* WMo2 [P-3m1]: DFT (LDA) average volume per atom 15.2 Å³/atom
* Mg₂Zr₂Se₂S₃ [No. 164]: DFT (r2SCAN) average volume per atom 20.5 Å³/atom
* NaAg₂ [No. 227]: PET-OMAD-S (machine-learned potential) average volume per atom 20.2 Å³/atom [expt.: volume 20.72 Å³/atom (diffraction)]
* RhCuIn₂ [No. 123]: PET-OMat-S (machine-learned potential) average volume per atom 17.1 Å³/atom
* Pb₃SI₃Br [No. 11]: HSE06+D3 average volume per atom 33.3 Å³/atom [expt.: volume 34.20 Å³/atom (293 K, diffraction)]
* MoAl₅ [No. 182]: DFT-PBEsol average volume per atom 15.2 Å³/atom [expt.: volume 15.43 Å³/atom (diffraction)]
* PuRuB₂ [No. 62]: DFT-PBE average volume per atom 12.4 Å³/atom
* HgScGaI₆ [No. 149]: r²SCAN+rVV10 average volume per atom 37.8 Å³/atom
* Mg₂OTe [No. 33]: DFT-PBE average volume per atom 20.2 Å³/atom
* BiTeI [P3m1]: r²SCAN+D4 average volume per atom 39.0 Å³/atom
* Cs₂PdH₄ [No. 136]: DFT (r2SCAN) average volume per atom 24.5 Å³/atom
* C6N4S6 [P-1]: r²SCAN+D4 average volume per atom 16.1 Å³/atom
* CsK₂Zn₃As₃ [No. 8]: HSEsol average volume per atom 27.4 Å³/atom
* 1T-SnSe2 [P-3m1], -2% biaxial strain in the (0001) plane: LDA+SOC average volume per atom 24.3 Å³/atom [expt.: unstrained SnSe2 (P-3m1): volume 25.74 Å³/atom (diffraction)]
* LaAlF₆ [No. 225]: r²SCAN0 average volume per atom 17.5 Å³/atom
* RuCoNi₂Si₈ [No. 160], under 4 GPa: PET-MAD-S 1.6 (machine-learned potential) average volume per atom 13.0 Å³/atom
* NaCl-type potassium bromide: DFT-PBE average volume per atom 37.7 Å³/atom [expt.: volume 35.69 Å³/atom (diffraction)]
* AgAuBr₄ [No. 15]: r²SCAN+rVV10 average volume per atom 27.7 Å³/atom
* platinum monosulfide (PtS) [No. 131], under 16 GPa: PET-MAD-S 1.6 (machine-learned potential) average volume per atom 16.6 Å³/atom [expt.: PtS (P42/mmc) at ambient pressure: volume 18.36 Å³/atom (diffraction)]
* B2 ScRu [Pm-3m]: DFT (r2SCAN) average volume per atom 16.3 Å³/atom [expt.: volume 16.43 Å³/atom (diffraction)]
* CsInBr3 [P21/c]: r²SCAN+rVV10 average volume per atom 36.9 Å³/atom
* MoPt [Pmma]: MACE-MPA-0 (machine-learned potential) average volume per atom 15.2 Å³/atom
* ReOs₆ [No. 62]: DFT (r2SCAN) average volume per atom 14.1 Å³/atom
* shandite-type Ni₃Sn₂S₂: DFT-PBE average volume per atom 16.8 Å³/atom [expt.: volume 16.19 Å³/atom (diffraction)]
* zinc-blende ZnSe [F-43m], at 0.5 GPa: DFT-PBEsol average volume per atom 22.2 Å³/atom [expt.: ZnSe (F-43m) at ambient pressure: volume 22.76 Å³/atom (diffraction)]
* LiZnI₅ [No. 5]: DFT (r2SCAN) average volume per atom 45.0 Å³/atom
* ThTl₃ [No. 221]: DFT (r2SCAN) average volume per atom 27.7 Å³/atom
* AlB2-type tantalum diboride, spin-restricted: DFT-PBE average volume per atom 9.2 Å³/atom [expt.: TaB2 (P6/mmm): volume 8.98 Å³/atom (diffraction)]
* CsSnBrCl₂ [No. 14]: r²SCAN+rVV10 average volume per atom 34.6 Å³/atom
* Na₂SnTeO₆ [No. 146]: DFT (r2SCAN) average volume per atom 13.0 Å³/atom [expt.: Na2SnTeO6 (P21/c): volume 11.35 Å³/atom (diffraction)]
* B2 MgAu, uniaxially strained by -2.4% along [001]: DFT-PBE average volume per atom 18.1 Å³/atom [expt.: unstrained MgAu (Pm-3m): volume 17.48 Å³/atom (diffraction)]
* ScSeBr [No. 59]: rev-vdW-DF2 average volume per atom 26.6 Å³/atom